Simulation summary

1. Lu6 O13 Sr4 (P2₁/m, No. 11), compare: mixture: RPBE volume in RPBE 15.11 Å³ per atom, formation energy in RPBE -3.048 eV per atom
2. F1 Mg1 O5 P1 Ti1 (P2₁2₁2₁, No. 19), compare: mixture: RPBE volume in RPBE 11.66 Å³ per atom, formation energy in RPBE -2.580 eV per atom
3. sudburyite (PdSb), compare: mixture: RPBE volume in RPBE 21.67 Å³ per atom, formation energy in RPBE -0.408 eV per atom; vs experiment: volume = 20.10 Å³/atom (diffraction)
4. Cl6 Cs4 Sr1 (R-3c, No. 167), compare: mixture: RPBE volume in RPBE 44.91 Å³ per atom, formation energy in RPBE -2.113 eV per atom
5. Rh3 Si1 Y2 (R-3m, No. 166), compare: mixture: RPBE volume in RPBE 17.88 Å³ per atom, formation energy in RPBE -0.928 eV per atom
6. Be1 Ca1 Si1 (P6₃/mmc, No. 194), compare: mixture: RPBE volume in RPBE 19.53 Å³ per atom, formation energy in RPBE -0.323 eV per atom
7. Au1 Sn1 Tb1 (P6₃mc, No. 186), compare: structure: RPBE (remark: 4f levels left out) volume in RPBE 24.77 Å³ per atom, formation energy in RPBE -0.799 eV per atom
8. P2 Sc1 (P2₁/c, No. 14), compare: mixture: RPBE volume in RPBE 17.50 Å³ per atom, formation energy in RPBE -0.897 eV per atom